PBEsol run on Fe1 Sb1 Se1 (P21/c), (001) face, 11.3 Å thick layer finished: calculated VBM–CBM gap = 0.16 eV
HSE06 run on Ga5N2P2As (Imm2) finished: calculated direct band gap = 1.262 eV
r2SCAN run on La3Tl5 (Cmcm) finished: optical absorption per unit volume of a small spherical particle in water between 400 and 700 nm = 17 μm²/μm³, optical absorption per unit volume of a small spherical particle in water between 700 and 1350 nm = 4.8 μm²/μm³
r2SCAN + SOC run on CaGeN2 (I-42d), electrons finished: (PF/τ)_max (300 K) = 2.3 ×10¹⁰ W/(m K² s), (PF/τ)_max (600 K) = 6.4 ×10¹⁰ W/(m K² s), (PF/τ)_max (900 K) = 11 ×10¹⁰ W/(m K² s)
r2SCAN run on EuCd2P2 (P-3m1) finished: magnetisation μ_0M = 0.70 T; vs experiment: saturation moment per atom 1.38 μB (trigonal CaAl2Si2-type, 1.8 K, magnetometry)
r2SCAN+rVV10 run on Cs6Au2ICl2 (C2/m) finished: energy above the hull (EAH) = 82 meV per atom, cohesive energy of the solid = 2.71 eV per atom, mass density = 4.18 g cm⁻³, formation energy per atom including spin-orbit coupling = -1.194 eV per atom
r2SCAN run on Ta2Nb3In (P4/mmm) finished: 11 component of the elastic stiffness tensor in Voigt notation = 241 GPa, 12 component of the elastic stiffness tensor in Voigt notation = 137 GPa, 13 component of the elastic stiffness tensor in Voigt notation = 131 GPa, 33 component of the elastic stiffness tensor in Voigt notation = 227 GPa, 44 component of the elastic stiffness tensor in Voigt notation = 50.7 GPa, 66 component of the elastic stiffness tensor in Voigt notation = 75.2 GPa
r2SCAN run on GeSi7O16 (P3121), Ge and Si on each other's sites, charge: 0 finished: antisite pair formation energy (nearby sites) = -0.07 eV
r2SCAN run on Ag1 Li3 N4 O12 (R32) finished: energy above the hull (EAH) = 10 meV per atom, cohesive energy of the solid = 3.88 eV per atom, mass density = 2.99 g cm⁻³
PBEsol run on Fe15 Ir1 (Pm-3m) finished: 300 K current-weighted mean free path of conduction electrons = 8.0 nm, net majority-spin polarisation of the electric current = -15 %
PBEsol run on Pb4CdS5 (I4), (110) surface, 6.5 Å film finished: conduction band minimum below the vacuum level = 2.97 eV
PBEsol run on cubic perovskite CsPbCl3, under biaxial strain of -2% in the (001) plane finished: mass density = 4.361 g cm⁻³, average distance from each atom to its closest neighbor = 2.988 Å, distance from cesium to the closest atom in its first coordination shell = 3.884 Å, maximum first-shell Cs–neighbour separation r_max = 3.935 Å, strain along the (001) plane normal = 0.568 %; vs experiment: unstrained CsPbCl3 (cubic perovskite, Pm-3m): density 4.168 g/cm³ (323 K, X-ray)
r2SCAN run on Cu1 Pt3 Sr4 (Pmm2) finished: number of 5d electrons per platinum atom in filled states = 9.5, Pt 5d-band center vs. E_F (occupied states) = -2.64 eV, number of 3d electrons per copper atom in filled states = 9.9, Cu 3d-band center vs. E_F (occupied states) = -2.80 eV
r2SCAN run on Fe5 Hf6 Mo1 (Cmmm) finished: site-projected magnetic moment of Mo = 0.21 μB
PBEsol run on Ag1 Au3 In2 Sn3 (P3m1), [11-20]–[0001] shear strain: +4.5% (remark: doubtful) finished: DOS within ~0.2 eV of E_F = 0.308 states/eV per atom
r2SCAN+U run on Mn1 O5 Te2 (P42/nbc) finished: shear elastic modulus = 28 GPa, elastic modulus (E) = 72 GPa
BEEF-vdW run on δ′-Ti2N, titanium-site gold (AuTi), 1-in-20 replacement finished: DOS within ~0.4 eV of E_F = 0.579 states/eV per atom
r2SCAN+rVV10 run on SrLaAgTeS2 (Cmcm) finished: formation energy from the elements = -1.72 eV per atom
r2SCAN run on SrB4O6F2 (P-1) finished: wavenumber of the most intense infrared band = 1103 cm⁻¹, integrated molar absorption coefficient of the strongest IR band = 2136 km/mol, total integrated IR intensity = 10376 km/mol, ω_LO,max = 1515 cm⁻¹
r2SCAN+rVV10 shifted to the HSE06 gap run on Cs1 Hg1 Li1 S2 (Cmme) finished: static index of refraction (electronic only) = 2.13, electronic contribution to the dielectric constant = 4.56, index of refraction at 589 nm = 2.23, Δn(λ → ∞) = 0.181, birefringence value (Δn) at λ = 589 nm = 0.207, Abbe number V_d = 16
r2SCAN+SOC run on Cu1 Rh1 W2 (Pmm2) finished: formation energy from the elements = 0.12 eV per atom
PBE run on cubic NaClO3 finished: electronic contribution to the dielectric constant = 2.33; vs experiment: electronic permittivity 2.26 (square of refractive index, labelled sodium D line)
r2SCAN run on As1 B2 Ir5 Mg2 (P4/mbm) finished: optical absorption per unit volume of a small spherical particle in water between 400 and 700 nm = 13 μm²/μm³, optical absorption per unit volume of a small spherical particle in water between 700 and 1350 nm = 6.5 μm²/μm³
r2SCAN run on CaRhTeO6 (P312) finished: electron DOS effective mass = 7.9 m₀, effective density of states at the conduction band edge at 300 K = 5.6e+20 cm⁻³, energy offset of the next same-spin conduction band = 2.29 eV, separation between E_c↑ and E_c↓ = 2.12 eV, hole eff. mass = 2.5 m₀, hole density-of-states effective mass = 1.6 m₀